| Formula | Symmetry | System | Theory | Remark | Highest optical phonon frequency at Γ [cm⁻¹] | measured |
|---|---|---|---|---|---|---|
| B-Ta2O5 | C2/c | - | r2SCAN | without LO-TO splitting | 958 | - |
| rock salt NaF | Fm-3m | - | LAK | without LO-TO splitting | 288 | highest zone-centre phonon = 250.5 cm⁻¹ |
| LaPt4Al3 | R-3m | +2.25% biaxial strain in the (11-20) plane | PBEsol | without LO-TO splitting | 335 | - |
| HfSnO4 | C2/c | (100) plane strained biaxially by +1.5%, remaining dimensions unchanged | r2SCAN | without LO-TO splitting | 709 | - |
| Ga2Al3N5 | Imm2 | external pressure of 5 GPa | r2SCAN | without LO-TO splitting | 807 | - |
| MgHg4STe4 | I-4m2 | under biaxial strain of +1.5% in the (001) plane | r2SCAN | without LO-TO splitting | 262 | - |
| 1T-TaTe2 | P-3m1 | - | rVV10 | without LO-TO splitting | 204 | - |
| Eu2BiSb2 | Immm | - | r2SCAN | without LO-TO splitting | 127 | - |